Calculated properties

Compound	Space group	System	expt.	Functional	Remark	Result
AcRh3Sn2	P6/mmm, hexagonal	-	-	r²SCAN	-	mean Bader charge (Ac) 1.74 e; mean Bader charge (Rh) -0.81 e; mean Bader charge (Sn) 0.34 e
BaO2Zn (01-12)	P3_121, trigonal	-	-	r²SCAN	-	surface energy 0.84 J/m2
In8O8Pt	Fm-3m, cubic	-	-	r²SCAN+SOC	The undoped crystal's own electrons and holes change the coefficient by 10 μV/K or more up to 10¹⁸ per cm³ at 900 K, and the second set's often at heavier doping and lower temperature too. Those values hang on the gap, and on giving electrons and holes the same relaxation time. r2SCAN usually makes a gap too narrow. HSE06 gives these bands a gap of 1.66 eV	undoped Seebeck coefficient (900 K) -518 μV/K
AgBi2Se3Cl	P21/m	holes	-	r²SCAN+SOC	The undoped crystal's own electrons and holes change the coefficient by 10 μV/K or more up to 10¹⁸ per cm³ at 600 K and up to 10¹⁹ at 900 K, and the second set's often at heavier doping and lower temperature too. Those values hang on the gap, and on giving electrons and holes the same relaxation time. r2SCAN usually makes a gap too narrow. HSE06 gives these bands a gap of 0.81 eV	highest power factor over relaxation time (300 K) 34 ×10¹⁰ W/(m K² s); highest power factor over relaxation time (600 K) 68 ×10¹⁰ W/(m K² s); highest power factor over relaxation time (900 K) 91 ×10¹⁰ W/(m K² s)
BrLuO	P4/nmm, tetragonal	at 600 K	-	r²SCAN+rVV10	-	cubic forces at classical thermal displacements percent of harmonic 20; four phonon percent of heat carrying phonons scattering 20; tunnelling percent of conductivity 6
MgNi6As3P	P-6m2	-	-	r²SCAN	-	reflectance (450 nm) 42 %; reflectance (550 nm) 44 %; reflectance (633 nm) 49 %; reflectance (650 nm) 50 %
BaMnPF	P4/nmm	-	-	r²SCAN	-	magnetic moment 0.00 μB/atom
LaZr3	Pmm2, orthorhombic	-	-	GGA-PBEsol	doubtful	resistivity at 300 K 99.9 μΩ cm
Cu(O2)F	C2221	-	-	r²SCAN+rVV10	-	bulk over shear modulus 2.00; longitudinal sound speed 5.15 km/s; transverse sound speed 2.82 km/s; mean sound speed 3.15 km/s; Debye temperature 432 K; minimum lattice thermal conductivity 1.3 W/(m K)
CuIn3Lu	I4mm, tetragonal	-	-	WC	-	formation energy -0.13 eV/atom
F6Li2Pd	P4_2/mnm, tetragonal	-	F6Li2Pd (P21/c): volume = 10.73 Å³/atom (diffraction)	r²SCAN	-	volume 10.7 Å³/atom
InPSe2S2	C2	-	-	r²SCAN+rVV10	-	elastic constant (C46) -1.0 GPa
H9KRbRe	Pnma, orthorhombic	-	-	HSE	-	calculated least direct gap 6.31 eV; calculated band gap with spin-orbit coupling 6.17 eV; calculated least direct gap with spin-orbit coupling 6.19 eV
La4MgRu	F-43m	neutral La vacancy, site 24f at 0.31 0 0, La-rich	-	r²SCAN	-	formation energy 1.47 eV
O5Sn2Zn	Cmcm, orthorhombic	hole transport	-	r²SCAN+SOC	-	Seebeck coefficient at 900 K (doping 1e+18 per cm³) 789 μV/K; Seebeck coefficient at 900 K (doping 1e+19 per cm³) 590 μV/K; Seebeck coefficient at 900 K (doping 1e+20 per cm³) 392 μV/K; Seebeck coefficient at 900 K (doping 1e+21 per cm³) 192 μV/K
BaH4Pt	Immm, orthorhombic	-	-	r²SCAN	-	distance to the next valence band 0.13 eV
CsCu2Mn3Te6	C2/m, monoclinic	-	-	r²SCAN+rVV10	-	mean Bader basin volume (Cs) 37.2 Å³; mean Bader basin volume (Cu) 14.7 Å³; mean Bader basin volume (Mn) 12.9 Å³; mean Bader basin volume (Te) 36.1 Å³
VAu2	Immm	(110) surface, ending in VAu2 over VAu2	-	r²SCAN	-	moment within spheres of topmost atoms (V) 2.36 μB
Ni5Sn	R32, rhombohedral	spins alternating (10-10) planes	-	GGA-PBEsol	-	volume 11.8 Å³/atom
Sc3Pd2Al7	R-3m	-	-	r²SCAN	metallic, and in good metals electrons carry most of the heat	bulk over shear modulus 1.54; longitudinal sound speed 6.86 km/s; transverse sound speed 4.04 km/s; mean sound speed 4.48 km/s; Debye temperature 516 K; minimum lattice thermal conductivity 1.2 W/(m K)
Br2O11Te6	Cmcm, orthorhombic	-	-	r²SCAN+rVV10	-	field gradient Vzz (Br) -10.3 ×10²¹ V/m²; field gradient's asymmetry (Br) 0.25; quadrupole coupling size (Br) 76.8 MHz; highest NQR line (Br) 38.8 MHz
Ni5Pt6	P1	-	-	PBEsol+DMFT at 600 K with a fixed double counting, paramagnetic	-	paramagnet's gap by DMFT 0.0 eV; mass enhancement by DMFT 1.61; electronic heat capacity coefficient γ by DMFT, per formula unit 87.3 mJ/(mol K²); largest instantaneous local moment along one axis by DMFT 1.07 μB; paramagnet's largest lasting local moment along one axis by DMFT 0.38 μB
MgSc6Te8	Fm-3m, cubic	-	-	r²SCAN+rVV10	-	formation energy -1.31 eV/atom
InIr6La12	Im-3, cubic	-	-	r²SCAN	-	field gradient Vzz (La) -8.56 ×10²¹ V/m²; quadrupole coupling size (La) 42.6 MHz; highest NQR line (La) 8.53 MHz; field gradient Vzz (In) 0.00 ×10²¹ V/m²